With r2SCAN+rVV10, we obtain for the cubic ScAs(100)/orthorhombic CaZrO3(001) interface (remark: this method failed a lab check: work of separation) a work of separation of 1.13 J/m².
Calculations on Bi2 In1 Te4 (R-3m, no. 166) with r2SCAN+rVV10 yield a bulk modulus of 33 GPa.
Calculations on RbCu2(CN)3·H2O (P21/c, no. 14) with r2SCAN+rVV10 yield an electrons per atom (filled shells, O 2p) of 5.0, a band centre from the valence band top (filled shells, O 2p) of -5.13 eV, an electrons per atom (filled shells, N 2p) of 3.8, a band centre from the valence band top (filled shells, N 2p) of -4.72 eV, an electrons per atom (filled shells, H 1s) of 0.4 and a band centre from the valence band top (filled shells, H 1s) of -8.21 eV.
With DFT-r2SCAN, we obtain for η-W6Fe6C a volume of 12.9 Å³ per atom. Experiment gives W6Fe6C (Fd-3m) a volume of 12.56 Å³/atom (diffraction).
With DFT (LDA), we obtain for C8H8OSe2 (P-1, no. 2) a hole mass (harmonic mean over directions) of 2.287 m_e.
Calculations on Al3 Mg1 Ni4 (P4/mmm, no. 123) with DFT-r2SCAN yield a permittivity at 633 nm (ε1) of -1.2 and a permittivity at 633 nm (ε2) of 8.5.
With DFT-HSE06, we obtain for substitutional W on the Ni site at the NiSi(001)/Si(001) interface (1.12×10¹⁴ cm⁻²) (remark: the contact is strongly strained; a lone dopant may differ; an idealized interface; the same calculation in r2SCAN failed its lab check) a segregation energy (from the interior of NiSi) of -1.69 eV.
With DFT-r2SCAN, we obtain for C1 Ca2 O4 (Pnma, no. 62) (remark: without LO-TO splitting) a highest zone-center phonon frequency of 1045 cm⁻¹.
Calculations on Ni1 O3 Yb1 (P21/c, no. 14) with DFT-HSE06 yield a sizes of the largest moments within atomic spheres (Ni) of 1.55 μB and a sizes of the largest moments within atomic spheres (Yb) of 0.98 μB.
Calculations on the (100) surface of Au2Pd3Sn2 (C2/m) (9.0 Å film) with DFT-r2SCAN yield a density of states within about 0.2 eV of the Fermi level of 0.399 states/eV per atom.
Calculations on O6 Pt1 Sn2 (P42/mnm, no. 136) with DFT-r2SCAN yield a density of 8.33 g/cm³, an energy above competing phases of 11 meV/atom and a cohesive energy of 4.69 eV/atom.
Calculations on barium disulfide (I4/mcm, no. 140) (calculated at 300 K) with r2SCAN+rVV10 yield a frequency below which heat is carried (50%) of 48 cm-1 and a frequency below which heat is carried (90%) of 100 cm-1.